Calculated properties

When orthorhombic indium monosulfide is calculated with r2SCAN+rVV10, the mean refractive index change per unit pressure is 88.97 10⁻³ per GPa, the stress-optical constant C_max is 41.1 per TPa, the largest longitudinal-mode acousto-optic figure of merit is 399.77 10⁻¹⁵ s³/kg and the largest Brillouin scattering figure of merit n⁷p²/ρv is 5102.2 10⁻⁹ m² s/kg.
When Ag1 Sn1 Tm1 [P63mc, #186] is calculated with r²SCAN (remark: 4f moments left out), the total magnetic moment per atom is 0.00 Bohr magnetons per atom.
We ran HSE on Ba3 K1 Mg1 Sb3 [Pm, #6] and found that its calculated lowest direct bandgap is 1.38 eV and its ρ is 4.33 g/cc.
In the lab, Fe3P (Fe3P type, I-4) shows a density of 7.11 g/cm³. When triiron phosphide [Pnma, #62] is calculated with GGA-PBE, the ρ is 7.22 g/cc, the energy above the convex hull of competing phases is 77 meV/atom, the E_coh is 4.84 eV per atom and the electronic DOS g(E_F) is 1.01 per eV per atom.
As measured, Fe2CoGa (L2_1, Fm-3m) has a saturation moment per atom of 1.27 μB. We ran GGA-PBE on inverse Heusler Fe2CoGa and found that its largest atom-resolved magnetic moment is 2.57 μ_B, its net magnetization is 1.32 T, its magnitude of the spin polarization at the Fermi level is 39 % and its lowest energy among non-FM spin configurations, referenced to FM is 83 meV per magnetic atom.
Experimentally, KMgF3 (Pm-3m) has a static permittivity of 5.39 (single crystal, infrared reflectivity at room temperature). When cubic perovskite potassium magnesium trifluoride [Pm-3m, #221] is calculated with GGA-PBE, the static dielectric constant κ is 6.9.
When Heusler YAu2In is calculated with GGA-PBEsol, the formation energy per atom is -0.74 eV per atom.
When Cd2 Mg1 Te3 [I-4m2, #119] is calculated with PBE+D3, the calculated direct gap E_g,dir is 1.187 eV.
We ran r²SCAN on O5 Pb1 Sr4 [I4/m, #87] and found that its total magnetic moment per atom is 0.00 Bohr magnetons per atom.
When Bi2 S7 Se5 Y6 [Pm, #6] is calculated with r2SCAN+D4, the energy above the convex hull of competing phases is 59 meV/atom.
We ran revPBE+D3 on zincblende aluminium phosphide and found that its hole effective mass (harmonic mean over directions) is 0.345 m_e.
We ran r2SCAN+rVV10 on BaSbF5 [Pbcm] and found that its total magnetic moment per atom is 0.00 Bohr magnetons per atom.
We ran r2SCANh on Hg1 S1 Se1 Sr1 [Cm, #8] and found that its calculated lowest direct bandgap is 3.11 eV and its ρ is 5.35 g/cc.
We ran r²SCAN on Ba1 N2 Re1 [P4/mmm, #123] and found that its shear modulus μ is 87.4 GPa and its modulus of elasticity is 218 GPa.
When Al3 Ni2 Pa1 [P6/mmm, #191] is calculated with r²SCAN, the V/N is 15.5 Å3/atom.
When B2 K1 Nb1 O6 [R-3, #148] is calculated with r²SCAN, the ρ is 3.31 g/cc, the energy above the convex hull of competing phases is 17 meV/atom and the E_coh is 6.35 eV per atom.